HSE06 run on silver manganese oxide (AgMnO2) in C2/m, +2% biaxial strain in the (100) plane, other dimensions held (remark: not the ground state) finished: max. atomic spin moment m_s = 3.556 μ_B, strain energy = 12.03 meV/atom, average in-plane stress (σ_xx + σ_yy)/2 (tensile > 0) = 7.251 GPa
r²SCAN run on potassium iron oxide (K3FeO4) in I4/mmm finished: max. atomic spin moment m_s = 3.058 μ_B
PBEsol+SOC run on Gd4O4SeS in C2/m finished: max. atomic spin moment m_s = 6.736 μ_B, largest orbital moment magnitude on any atom = 0.020 μ_B
TASK run on CrIBr2 in C2, spins ferromagnetic finished: max. atomic spin moment m_s = 3.424 μ_B
HSE06 run on iron platinum oxide (Fe3PtO) in Pm-3m, spins parallel finished: max. atomic spin moment m_s = 3.277 μ_B
rev-vdW-DF2 run on Ge2Cu3ZnO6 in P4mm (remark: doubtful) finished: max. atomic spin moment m_s = 0.159 μ_B
LDA run on cesium manganese chloride (CsMnCl3) in Pm-3m, +3% biaxial strain in the (001) plane, other dimensions held finished: max. atomic spin moment m_s = 4.469 μ_B
HSE06 run on La2MnO4 in I4/mmm (remark: not the ground state) finished: max. atomic spin moment m_s = 4.242 μ_B
PBEsol+SOC run on PtMn in P4/mmm finished: max. atomic spin moment m_s = 3.419 μ_B, largest orbital moment magnitude on any atom = 0.041 μ_B; vs experiment: ordered moment = 4.3 μB (for Mn, at room temperature)
BLYP run on barium calcium iron oxide (Ba3CaFe2O9) in P-3m1 finished: max. atomic spin moment m_s = 2.181 μ_B
HISS run on gadolinium copper oxide (GdCuO2) in R-3m, (11-20)-oriented surface, 5.4 Å film finished: max. atomic spin moment m_s = 6.928 μ_B
vdW-DF-cx run on chromium bromide (CrBr2) in P4_2/mnm, (001)-oriented surface, 5.6 Å film finished: max. atomic spin moment m_s = 4.258 μ_B
HSE06 run on lithium indium nickel fluoride (Li2InNiF8) in Cmmm finished: max. atomic spin moment m_s = 0.915 μ_B
HSE03 run on magnetite (Fe3O4) in Fd-3m finished: max. atomic spin moment m_s = 4.016 μ_B; vs experiment: ordered moment = 3.6 μB (single crystal, for Fe, 298 K, B (octahedral) site, possibly 1.2% Ti, room temperature uncertain)
HISS run on L12 MnNi3 finished: max. atomic spin moment m_s = 4.060 μ_B; vs experiment: ordered moment = 3.2 μB (for Mn, ordered alloy)
r2SCANh run on SrNiSb2O6 in R3, on the lattice of SrPdSb2O6 finished: max. atomic spin moment m_s = 1.714 μ_B
HSE06 run on lanthanum palladium fluoride (LaPd2F8) in C2/m, Ni incorporated on the Pd sublattice (Ni_Pd), 1 in 6 finished: max. atomic spin moment m_s = 1.774 μ_B
PBEsol+SOC run on Cu2SnSiO6 in Pmm2 (remark: not the ground state) finished: max. atomic spin moment m_s = 0.599 μ_B, largest orbital moment magnitude on any atom = 0.064 μ_B
HISS run on Hf2ZrCr2N5 in R-3m finished: max. atomic spin moment m_s = 2.634 μ_B
r²SCAN run on V2OH2F2 in C2/c, +3.6% shear strain between [010] and [001] finished: max. atomic spin moment m_s = 1.563 μ_B, strain energy = 3.003 meV/atom, shear stress σ_s = 2.447 GPa
r²SCAN run on Cs2IrFCl5 in I4mm, (100) surface, 14.2 Å film finished: max. atomic spin moment m_s = 0.567 μ_B
vdW-DF-cx run on alpha-O, at 4.5 GPa finished: max. atomic spin moment m_s = 0.808 μ_B
HSE06 run on nickel titanium oxide (NiTiO3) in R-3, R-3 order with 62% unlike pairs (remark: not the ground state) finished: max. atomic spin moment m_s = 1.707 μ_B; vs experiment: NiTiO3 (ilmenite, R-3): ordered moment = 2.25 μB (for Ni)
LC-ωPBE run on MgMn3SeTe3 in C2 finished: max. atomic spin moment m_s = 4.456 μ_B
r²SCAN run on sodium vanadium bromide (Na3VBr6) in C2, (100)-oriented surface, 13.4 Å film finished: max. atomic spin moment m_s = 1.931 μ_B
r²SCAN run on MnNb2O6 in P42/mnm, on the lattice of CuNb2O6 finished: max. atomic spin moment m_s = 4.197 μ_B
vdW-DF2 run on manganese chromium sulfide (MnCr2S4) in P-1 finished: max. atomic spin moment m_s = 3.718 μ_B; vs experiment: MnCr2S4 (Fd-3m): ordered moment = 4.7 μB (powder, for Mn, 4.2 K, neutron diffraction)
HSE06 run on ZnAg2Mn2O6 in R-3 finished: max. atomic spin moment m_s = 3.039 μ_B
AM05 run on strontium molybdenum fluoride (SrMoF6) in P312, -0.8% biaxial strain in the (11-20) plane finished: max. atomic spin moment m_s = 1.632 μ_B, strain energy = 0.180 meV/atom, average in-plane stress (σ_xx + σ_yy)/2 (tensile > 0) = -0.231 GPa
HSE06 run on ZrVS3Se in Pm, +1.5% uniaxial strain along [010] finished: max. atomic spin moment m_s = 1.180 μ_B
PBEsol run on SrRuFeO6 in P312, Mn substituting for Fe, 1 in 6 (remark: doubtful) finished: max. atomic spin moment m_s = 2.137 μ_B
r²SCAN run on TiWAl10 in P312 (remark: doubtful) finished: max. atomic spin moment m_s = 0.783 μ_B